{"compound": "orthorhombic Al2BaSi2", "space_group": "Cmcm", "system": "conduction-band electrons", "method": "r²SCAN+SOC", "remark": "The undoped crystal's own electrons and holes change the coefficient by 10 μV/K or more up to 10²¹ per cm³ at 300 K, up to 10²¹ at 600 K and up to 10²¹ at 900 K, and the second set's often at heavier doping and lower temperature too. Those values hang on the overlap, and on giving electrons and holes the same relaxation time. r2SCAN can close a real gap", "thermopower S with 1e+19 carriers/cm³ at room temperature [μV/K]": -6, "thermopower S with 1e+20 carriers/cm³ at room temperature [μV/K]": -6, "thermopower S with 1e+21 carriers/cm³ at room temperature [μV/K]": -3}
{"compound": "C8H12N8O5", "space_group": "P-1", "method": "r²SCAN+rVV10", "electron effective mass m* [mₑ]": 8.20}
{"compound": "L21 GaHfPd2", "method": "r²SCANh", "atomic volume [Å³ per atom]": 16}
{"compound": "rhombohedral In3P2", "space_group": "R-3m", "method": "r²SCAN+rVV10", "density ρ [g cm⁻³]": 5.35, "energy above the convex hull of competing phases [meV atom⁻¹]": 105, "cohesive energy [eV atom⁻¹]": 3.18, "DOS(E_F) [per eV per atom]": 0.18}
{"compound": "rhombohedral CeY3B4O12", "space_group": "R32", "method": "HSE06", "calculated direct gap E_g^dir [eV]": 4.78}
{"compound": "Hf2N2S", "space_group": "Immm", "system": "Al on Hf's site, in the growth that favours it most", "method": "r²SCAN with HSE06 band edges", "remark": "further charges may be stable", "defect formation energy E^f for a mid-gap Fermi level [eV]": 1.84}
{"compound": "hexagonal Ba3Te2O9", "space_group": "P63/mmc", "method": "r2SCAN", "high-frequency dielectric constant": 3.58, "ionic part of the relative permittivity": 12.3, "index of refraction": 1.89, "n_max − n_min": 0.019, "below-gap reflectance": 0.095, "high-frequency polarizability α_∞ [Å³ per formula unit]": 23.7}
{"compound": "low-temperature phase MnBi", "space_group": "P63/mmc", "system": "(0001) surface, ending in half a plane of Bi over Mn", "method": "r2SCAN", "work function φ [eV]": 4.5}
{"compound": "monoclinic Mg4CaS5", "space_group": "C2/m", "method": "r2SCAN", "closest Mg–S contact distance [Å]": 2.56, "closest Ca–S contact distance [Å]": 2.75}
{"compound": "Ti3NbAl2C2", "space_group": "P3m1", "method": "r2SCAN", "abs. cross section per particle volume (small sphere in water, 400–700 nm) [μm²/μm³]": 12, "abs. cross section per particle volume (small sphere in water, 700–1350 nm) [μm²/μm³]": 5.9}
{"compound": "orthorhombic I", "space_group": "Immm", "method": "r²SCAN+rVV10", "real part of the dielectric function at 633 nm": -8.2, "Im(ε) at 633 nm": 0.70}
{"compound": "orthorhombic AuKS", "space_group": "Cmcm", "method": "MACE-MPA-0 (machine-learned potential)", "remark": "doubtful: it relaxed to a cell whose proportions differ from the given one's by over 8%", "wavenumber of the lowest-lying optical phonon at the Brillouin zone centre (negative if imaginary) [cm^-1]": 14.92}
{"compound": "MnIrZn2", "space_group": "I4/mmm", "method": "r2SCAN", "remark": "metallic, and in good metals electrons carry most of the heat", "PBEsol Wiedemann-Franz electronic thermal conductivity κ_el at room temperature [W/(m K)]": 77, "B/G ratio": 2.54, "longitudinal speed of sound [km/s]": 4.66, "shear-wave speed c_s [km/s]": 2.37, "average speed of sound [km/s]": 2.66, "Debye characteristic temperature [K]": 330, "theoretical minimum κ_L [W/(m K)]": 0.91}
{"compound": "Ba4Ga4SnSe12", "space_group": "P-421c", "method": "AM05", "atomic volume [Å³ per atom]": 29, "expt.": "volume = 28.69 Å³/atom (153 K, diffraction)"}
{"compound": "orthorhombic RuMn3Sc2Si4", "space_group": "C222", "method": "r2SCAN", "atomic volume [Å³ per atom]": 15}
{"compound": "Y4RhZn2Al", "space_group": "R-3m", "system": "(0001) surface, ending in Zn over Y", "method": "r2SCAN", "work function φ [eV]": 3.9}
{"compound": "tetragonal AlAgSiSe4", "space_group": "I-4", "method": "r²SCAN+SOC", "valence-band spin-splitting energy [meV]": 22, "spin splitting Δ_CB [meV]": 0.00}
{"compound": "tetragonal V5Cs2O13", "space_group": "I4mm", "method": "r²SCAN+U", "density ρ [g cm⁻³]": 3.38, "energy above the convex hull of competing phases [meV atom⁻¹]": -2, "expt.": "density = 3.39 g/cm³ (tetragonal)"}
{"compound": "orthorhombic La3GeS2", "space_group": "Immm", "method": "r²SCAN+rVV10", "modulus of rigidity [GPa]": 43.6, "E [GPa]": 109, "Poisson coefficient": 0.26, "density ρ [g cm⁻³]": 5.64, "bulk modulus [GPa]": 74.5, "universal anisotropic index": 1.3}
{"compound": "C2/c LaNbO4(010) on P2/c Lu2WO6(100)", "method": "r²SCAN+rVV10 with HSE06 band edges", "VBO (LaNbO4 − Lu2WO6) [eV]": 0.210, "CBO (LaNbO4 − Lu2WO6) [eV]": 0.729}
{"compound": "hexagonal Zn2Hf", "space_group": "P63/mmc", "method": "r2SCAN", "absolute value of eQV_zz/h at the zinc nucleus [MHz]": 10.8, "highest nuclear quadrupole resonance frequency of zinc [MHz]": 3.25}
{"compound": "SrPt2CuGa", "space_group": "I-4m2", "method": "r2SCAN", "closest Pt–Cu contact distance [Å]": 2.54, "closest Pt–Ga contact distance [Å]": 2.54, "closest Sr–Pt contact distance [Å]": 3.26}
{"compound": "tetragonal VFr3OF5", "space_group": "I4mm", "method": "r²SCAN+U", "V local moment [Bohr magnetons]": 0.75, "O local moment [Bohr magnetons]": -0.11}
{"compound": "BaAgAlH6", "space_group": "F-43m", "system": "neutral Al vacancy, 36-atom cell, from the pure elements", "method": "vdW-DF", "remark": "doubtful: it includes the strain energy of another functional's geometry", "energy of formation [eV]": 3.2}
{"compound": "trigonal Be2W2SiC4", "space_group": "P3m1", "method": "HSE06", "density ρ [g cm⁻³]": 9.43, "energy above the convex hull of competing phases [meV atom⁻¹]": 289}
{"compound": "trigonal Al2Mg2Se3Te2", "space_group": "P-3m1", "method": "rev-vdW-DF2", "directional harmonic mean hole mass ⟨1/m_h*⟩⁻¹ [mₑ]": 2.006, "polycrystalline shear modulus in the Voigt-Reuss-Hill approximation [GPa]": 19.35, "Young's modulus (Voigt–Reuss–Hill average) [GPa]": 48.67, "elastic constant C11 [GPa]": 78.35, "elastic constant C12 [GPa]": 27.38}
{"compound": "triclinic C8H21NO4S", "space_group": "P-1", "method": "r²SCAN+rVV10", "atomic volume [Å³ per atom]": 8, "expt.": "volume = 8.43 Å³/atom (295 K, diffraction)"}
{"compound": "tetragonal HgHf5", "space_group": "P4/mmm", "method": "MS2", "enthalpy of formation [eV atom⁻¹]": -0.1}
{"compound": "tetragonal InCd2KSe4", "space_group": "I-42m", "system": "(001) plane strained biaxially by +3%", "method": "PBEsol", "remark": "doubtful: it relaxed to a cell whose proportions differ from the given one's by over 8%", "wavenumber of the lowest-lying optical phonon at the Brillouin zone centre (negative if imaginary) [cm^-1]": 34.70}
{"compound": "tetragonal Au5MoP4", "space_group": "P4/mmm", "method": "r²SCAN+rVV10", "density ρ [g cm⁻³]": 11.55, "energy above the convex hull of competing phases [meV atom⁻¹]": 209, "cohesive energy [eV atom⁻¹]": 3.94, "DOS(E_F) [per eV per atom]": 0.32}
{"compound": "Fm-3m RbBr(100) on P41212 TeO2(100)", "method": "r²SCAN+rVV10", "ideal work of separation (W_sep) [J m-2]": 0.325, "shortest nearest-neighbour distance across the interface [Å]": 2.77, "interfacial dipole [eV]": 0.229}
{"compound": "orthorhombic PtNiMnNb", "space_group": "Pmmm", "method": "r2SCAN", "DOS at E_F [per eV per atom]": 0.30}